The measured ionization potential of carbon is 11.26 eV.

In the gas phase, molybdenum has an ionization potential of 7.09 eV as a free atom.

Tables give the ionization potential of antimony as 8.61 eV.

Tables give the ionization potential of nitrogen as 14.53 eV.

The measured ionization potential of fluorine is 17.42 eV.

For radium, the ionization potential is 5.28 eV.

Tables give the ionization potential of krypton as 14.00 eV.

The ionization potential of rhenium is 7.83 eV.

The measured ionization potential of lanthanum is 5.58 eV.

The element gold has an ionization potential of 9.23 eV.